DFT results

1. lithium neptunium sulfide (LiNpS2) in I4_1/amd: r2SCAN volume 22 Å³ per atom
2. scandium gallium indium sulfide (ScGaIn2S6) in Pm: PBEsol lowest optical phonon frequency at Γ (imaginary shown as negative) 45.58 cm^-1, direction-averaged optical dielectric constant 6.469, zero-frequency electronic refractive index (directional average) 2.543
3. NaScP2S6 in Fdd2: r2SCAN+D3(BJ) computed widest DOS gap near the Fermi level EF 2.925 eV, computed electronic gap between occupied and empty levels 2.925 eV
4. manganese molybdenum fluoride (MnMo2F12) in P-1, (011) face, F termination above F and F, from the bulk band edges: r2SCAN+U+rVV10 E_vac − E_CBM 6.4 eV
5. barium iron sulfide (Ba6Fe8S15) in I4/m, (110) face, half a plane of Ba2S termination above S: r2SCAN local moment on the iron atoms nearest the surface 3.32 μB
6. Cd3Hg3SSe5 in P3m1: r2SCAN GH 14.04 GPa, aggregate Young's modulus Y (VRH) 38.63 GPa, c11 71.84 GPa, c12 45.62 GPa, c13 37.58 GPa, c33 82.68 GPa
7. B2 iron monoaluminide: HISS (remark: doubtful: the cell isn't fully relaxed) mean density of states in a window of roughly ±0.4 eV centred on EF 0.594 states/eV per atom, spin polarization ratio near the Fermi energy -80.59 %, largest atomic spin magnetic moment 3.049 μB [observed: ordered moment = 0 μB (for Fe)]
8. scandium gallium aluminum nitride (ScGaAlN3) in Imm2, uniaxial strain ∥ [010]: -0.75%: revPBE0 computed energy gap 3.7 eV
9. GaSCl in Pmn2_1, absolute temperature 600 K: r2SCAN+rVV10 upper cut-off frequency enclosing 50% of the integrated spectral thermal conductivity κ(ω) 57 cm^-1, upper cut-off frequency enclosing 90% of the integrated spectral thermal conductivity κ(ω) 158 cm^-1
10. orthorhombic calcium zirconate, hydrogen interstitial defect, growth conditions giving the lowest defect formation energy: r2SCAN with HSE06 band edges defect formation energy at mid-gap 0.71 eV
11. Ba5Sb2 in C2/c: r2SCAN+rVV10 Ba–Sb nearest-neighbor distance 3.49 Å
12. PdRb2F3Br in Amm2: PBEsol computed energy gap 1.4 eV